Calculated properties

cesium hexabromouranate(IV) [Fm-3m, #225] by DFT (PBEsol) -> largest spin moment on one atom 1.929 μB
trirutile O6Ta2V by HSE06 hybrid DFT (remark: not the ground state) -> largest spin moment on one atom 2.537 μB
C2FeN2S2 [P-1, #2] by rVV10 -> largest spin moment on one atom 1.648 μB [expt.: C2FeN2S2 (C2/m): ordered moment 4.95 μB (for Fe, 10 K, neutron powder diffraction)]
RbNiAsF6 [P3] by HSE06 hybrid DFT -> largest spin moment on one atom 1.773 μB
VTiNbS6 [R3] by HSE06+D3(BJ) -> largest spin moment on one atom 1.679 μB
Rb4RhO4 [C2/m] by HSE06 hybrid DFT -> largest spin moment on one atom 1.537 μB
Ge3Ni2O8 [C2/m, #12] by HSE03 -> largest spin moment on one atom 1.738 μB
C6H23N3NiO7S [P-1] by rMGGAC -> largest spin moment on one atom 1.716 μB
Au5V [Amm2, #38] by HSE06 hybrid DFT -> largest spin moment on one atom 2.698 μB
HK3OS4W [Pmn2_1, #31], substitutional I impurity at the S site (IS) (site 2 of 3), 1 in 16 by DFT (PBEsol) (remark: doubtful: two programs disagree under PBEsol) -> largest spin moment on one atom 0.253 μB
Eu3MgSe2Te2 [R3m, #160] by HSE06 hybrid DFT -> largest spin moment on one atom 6.942 μB
CaMnF6 [R-3], -4.5% uniaxial strain along [0001] by HISS -> largest spin moment on one atom 2.650 μB, energy relative to the unstrained cell 2.973 meV/atom, uniaxial stress, positive in tension -1.252 GPa
potassium hexabromoosmate [C2/m, #12], (001) slab, 11.9 Å film by HSE12 -> largest spin moment on one atom 1.505 μB
Cl5Cs2Mo [P4/mmm, #123] by DFT (PBEsol) (remark: not the ground state; doubtful: two programs disagree under PBEsol) -> largest spin moment on one atom 2.108 μB
Au2Cu2O3 [I41/amd], on the lattice of Ag2Cu2O3 by HSE06 hybrid DFT (remark: doubtful) -> largest spin moment on one atom 0.704 μB
1T-vanadium diselenide, +2% uniaxial strain along [0001] by HSE12s -> largest spin moment on one atom 1.793 μB
D03 Fe3Ga by v2-sregTM -> largest spin moment on one atom 2.330 μB [expt.: ordered moment 1.5 μB (for Fe, 298 K, site A)]
Cd4MnS4Se [I-4, #82], spins ferromagnetic by rVV10+U -> largest spin moment on one atom 4.504 μB
ordered Mn2HgSe0.5Te2.5 [Cm, #8], on the lattice of Cd4Hg2SeTe5 by r2SCAN meta-GGA -> largest spin moment on one atom 4.515 μB
C8H5NiS5 [P2_1, #4], at 1.5 GPa by HISS -> largest spin moment on one atom 0.616 μB
EuHCl [P4/nmm], -1% uniaxial strain along [110] by PBE0 -> largest spin moment on one atom 6.812 μB
potassium tetrafluoronickelate(II) [I4/mmm, #139] by r2SCAN meta-GGA (remark: not the ground state) -> largest spin moment on one atom 1.729 μB [expt.: ordered moment 2 μB (K2NiF4 type, for Ni)]
Sc2CrSbO8 [Cmmm] by DFT-LDA -> largest spin moment on one atom 1.046 μB
Ba3Fe2MgO9 [P-3m1, #164] by r2SCAN meta-GGA -> largest spin moment on one atom 2.468 μB